Computed values

* orthorhombic CuZnAuO4 (Imma, #74): r²SCAN+U average Cu Bader charge 1.28 e, average Zn Bader charge 1.39 e, average Au Bader charge 1.21 e, average O Bader charge -0.97 e
* Tl2PdAs4Se8 (P-1): r²SCAN+rVV10 bulk modulus B_0 21 GPa
* monoclinic cesium nitrite (C2, #5): r2SCAN harmonic mean of the directional hole effective masses 4.681 m_e
* tetragonal lithium gallium oxide (I-42d, #122): HISS computed band-gap energy 6.04 eV [experiment: LiGaO2 (Pna21): optical gap 5.6 eV (at an unstated temperature, on a sample made by ion exchange)]
* MoP (P-6m2), dilute As solute: r2SCAN (remark: it replaces P; with a chemical potential of -1.42 eV for the replaced atom) solution energy relative to the elemental solute -0.42 eV
* hexagonal MoPd5 (P-62m, #189): LDA density of electronic states g(E) within roughly 0.2 eV on either side of the Fermi level 0.965 states/eV per atom
* FePd7 (Fm-3m): MACE-MPA-0 (machine-learned potential) frequency of the lowest Γ-point optical mode (negative values denote imaginary frequencies) 62.01 cm-1
* rhombohedral Sn2Cd3Se3Te2 (R-3m, #166): PET-MAD-S 1.6 (machine-learned potential) elastic constant C44 24.17 GPa, ν_VRH 0.315, speed of sound (longitudinal, polycrystalline) 3.530 km s⁻¹, polycrystalline shear wave velocity 1.835 km s⁻¹, Debye temperature from elastic wave velocities 204.3 K
* rhombohedral CaHf(BO3)2 (R-3, #148), free carriers (electrons): r²SCAN + spin-orbit coupling absolute Seebeck coefficient S(T = 600 K) at doping level N = 1e+18 cm⁻³ -743 μV K⁻¹, absolute Seebeck coefficient S(T = 600 K) at doping level N = 1e+19 cm⁻³ -545 μV K⁻¹, absolute Seebeck coefficient S(T = 600 K) at doping level N = 1e+20 cm⁻³ -348 μV K⁻¹, absolute Seebeck coefficient S(T = 600 K) at doping level N = 1e+21 cm⁻³ -159 μV K⁻¹
* tetragonal HfO2(101) with a cubic DyH2(111) overlayer: r²SCAN+rVV10 (remark: this method failed a lab check: work of separation) interfacial work of separation 2.13 J/m^2
* monoclinic Li4AlRuO6 (C2, #5): r²SCAN shifted to the HSE06 gap direct absorption edge (α = 1 μm⁻¹) 2.93 eV, computed energy difference ΔE (absorption onset minus band gap) 0.10 eV, direct absorption edge (α = 10 μm⁻¹) 3.12 eV, linear absorption coefficient (direct transitions, 589 nm) 0.00 per μm, ideal solar cell efficiency for a 0.5 μm thick absorber with direct absorption only 5.2 %
* hexagonal PdCu2Sn2 (P-6m2, #187): AM05 density of electronic states g(E) within roughly 0.2 eV on either side of the Fermi level 0.273 states/eV per atom
* orthorhombic ordered Ge0.6Si0.4 (Imm2, #44): HSE06 computed band-gap energy 0.90 eV [experiment: Ge0.6Si0.4 (alloy, amorphous): optical gap 1.41 eV (film, hydrogenated alloy)]
* monoclinic BaAsF (C2/m, #12): r²SCAN+rVV10 average Ba Bader charge 1.52 e, average As Bader charge -0.65 e, average F Bader charge -0.87 e
* monoclinic ScHf5 (Cm, #8): r2SCAN Sc-3d N(E_F) per eV per Sc atom 0.54, Hf-5d N(E_F) per eV per Hf atom 0.56
* orthorhombic SrCuSn2Se4 (Cmcm, #63): r²SCAN+rVV10 magnitude of the Cu quadrupole coupling constant 12.0 MHz, highest zero-field quadrupole resonance frequency of the Cu nuclei 6.34 MHz, zz component of the Sn electric-field-gradient tensor in its principal axis system -2.16 ×10²¹ V/m², tin electric field gradient (EFG) asymmetry parameter 0.76